With PBEsol, we obtain for A15 V3Sn a frequency of the lowest Γ-point optical mode (negative values denote imaginary frequencies) of 93.38 cm^-1. With r2SCAN, we obtain for B2 N1 P1 (P-4m2, No. 115) (under biaxial strain of -1.5% in the (001) plane) a calculated bandgap energy of 1.39 eV. Calculations on omega-phase titanium (-1% strain applied along the [1-100] axis) with EAM (force field) yield a strain energy E_s of 0.703 meV/atom and a tension-positive uniaxial stress of -1.259 GPa. With r2SCAN, we obtain for ScBeSi (P4/nmm) a formation energy with respect to competing phases of 109 meV/atom and a Fermi-level density of states of 0.59 per eV per atom. With r2SCAN, we obtain for NaYSiO4 (Pnma) a maximum phonon frequency ω_max at the Gamma point (no NAC) of 1035 cm^-1, an absolute Raman efficiency of the dominant line in the 700–1400 cm⁻¹ window of 21.9 10⁻⁹ per cm and steradian, a combined scattering efficiency of all Raman peaks from 700 to 1400 cm⁻¹ (longitudinal optical phonons omitted) of 56.8 10⁻⁹ per cm and steradian and an area of the dominant Raman band in the 700–1400 cm⁻¹ window normalised to the whole-spectrum area of 17 %. Calculations on hexagonal vanadium diboride (+1.5% strain applied along the [11-20] axis) with PBEsol yield a ρ(300 K) of 7.8 micro-ohm cm. When unstrained VB2 (AlB2 type, P6/mmm) is measured, the resistivity is 23 μΩ cm. With r2SCAN, we obtain for Y2UO6 (P-3m1) a mass per unit volume of 7.39 g/cm3, a formation energy with respect to competing phases of 22 meV/atom and a cohesive energy of the solid of 7.14 eV per atom. Calculations on Al2 Ru3 Ti1 (P4/mmm, No. 123) with PBEsol (remark: without LO-TO splitting) yield an ω_max(Γ) of 345 cm^-1. With r2SCAN, we obtain for cubic Laves phase CaRh2 a mass per unit volume of 7.74 g/cm3, a cohesive energy of the solid of 4.76 eV per atom and a Fermi-level density of states of 1.13 per eV per atom. Calculations on scandium phosphide (ScP) (P-6m2, No. 187) with r2SCAN yield a mean atomic volume of 19.6 Å^3/atom. In experiments on ScP (Fm-3m), the volume is 18.74 Å³/atom (diffraction). Calculations on As1 C1 Hf1 Ti1 (P4/mmm, No. 123) with r2SCAN yield a frequency of the lowest Γ-point optical mode (negative values denote imaginary frequencies) of -175.2 cm^-1. With MACE-MPA-0 (machine-learned potential), we obtain for ordered Mg0.2Cd0.8Te (Imm2, No. 44) a formation enthalpy of -0.57 eV per atom. With r2SCAN, we obtain for O7 Ti5 (C2/m, No. 12) a mass per unit volume of 4.79 g/cm3, a formation energy with respect to competing phases of 27 meV/atom, a cohesive energy of the solid of 6.69 eV per atom and a Fermi-level density of states of 0.43 per eV per atom. Calculations on Cl1 F4 Rb2 Sb1 (Cmcm, No. 63) with HSE06 yield a calculated lowest direct bandgap of 5.55 eV. With r²SCAN+rVV10, we obtain for Bi1 La1 Nb2 O8 (C2, No. 5) a mean atomic volume of 13.4 Å^3/atom. Calculations on B1 zirconium mononitride with PBEsol+SOC yield a density of electronic states g(E) within roughly 0.4 eV on either side of the Fermi level of 0.320 states/eV per atom. With r²SCAN+rVV10, we obtain for Zr3N3Br2Cl (C2/m) a net spin moment of 0.00 μ_B/atom. Calculations on Be2 Pt1 (I4/mmm, No. 139) with PBEsol yield a net spin moment of 0.00 μ_B/atom. With PBE+D3(BJ), we obtain for Pt4S3Se4Te (P3m1) a mass per unit volume of 9.239 g/cm3, a mean NN distance of 2.522 Å, a cell length a of 3.554 Å, a c of 21.69 Å and an average distance from Pt to its 6 nearest neighbors of 2.538 Å. Calculations on O7 Po2 S1 (Pmn21, No. 31) with r2SCAN yield a mean atomic volume of 14.0 Å^3/atom. Calculations on B1 manganese monoxide with r²SCAN+U fit to orders, Monte Carlo yield a T_N (fit to magnetic configurations) of 94 K. Measurements on it find a Néel temperature of 122 K (susceptibility maximum). With PBE, we obtain for H1 Sc2 (P3m1, No. 156) a mass per unit volume of 2.92 g/cm3, a cohesive energy of the solid of 3.83 eV per atom and a Fermi-level density of states of 0.83 per eV per atom. With HSE06, we obtain for copper(I) perrhenate (CuReO4) (P3121, No. 152) a calculated lowest direct bandgap of 2.72 eV. Calculations on rock-salt rubidium chloride (at p = 1 GPa) with PBE yield a mean atomic volume of 35.4 Å^3/atom. Experimentally, RbCl (Fm-3m) at ambient pressure has a volume of 35.60 Å³/atom (diffraction). Calculations on L21 HfPd2Al (at p = 16 GPa) with PET-OMAD-S (machine-learned potential) yield a mean atomic volume of 14.7 Å^3/atom. With r²SCAN+rVV10, we obtain for lithium tetrahydridogallate (LiGaH4) (Cmcm, No. 63) a formation enthalpy of -0.15 eV per atom. Calculations on Y6Se5 (C2/m) with r2SCAN yield a mass per unit volume of 5.55 g/cm3, a formation energy with respect to competing phases of 12 meV/atom, a cohesive energy of the solid of 5.21 eV per atom and a Fermi-level density of states of 0.52 per eV per atom. With PBE, we obtain for lithium carbodiimide (Li2CN2) (I4/mmm, No. 139) (-1% strain applied along the [001] axis) a m_e* of 0.78 mₑ. With r2SCAN, we obtain for C4 Ga2 Mo2 Ti3 (R-3m, No. 166) a mass per unit volume of 6.57 g/cm3, a formation energy with respect to competing phases of -14 meV/atom, a cohesive energy of the solid of 6.24 eV per atom and a Fermi-level density of states of 0.31 per eV per atom. With r2SCAN, we obtain for Gd2NpO6 (Immm) (remark: the magnetic order is undecided) a largest local moment of 6.86 Bohr magnetons, a spontaneous magnetization of 1.51 T and an energy gain of the FM state over the most stable alternative spin configuration of 0.0 meV per magnetic atom. With PBEsol, we obtain for SnSi2Ge (Fmm2) a VRH shear modulus G of 32.06 GPa, a modulus of elasticity (Hill average) of 82.45 GPa, a mixing energy relative to SnSi3 and SnGe3 in the Fmm2 structure of 6.965 meV/atom, a Poisson's ratio (Hill) of 0.286, a H_V (empirical estimate) of 4.841 GPa and a longitudinal sound velocity v_l (polycrystalline) of 5.130 km s⁻¹. With PBE, we obtain for B2 Ir3 La1 (P6/mmm, No. 191) a mass per unit volume of 14.51 g/cm3, a formation energy with respect to competing phases of 23 meV/atom, a cohesive energy of the solid of 7.09 eV per atom and a Fermi-level density of states of 0.36 per eV per atom.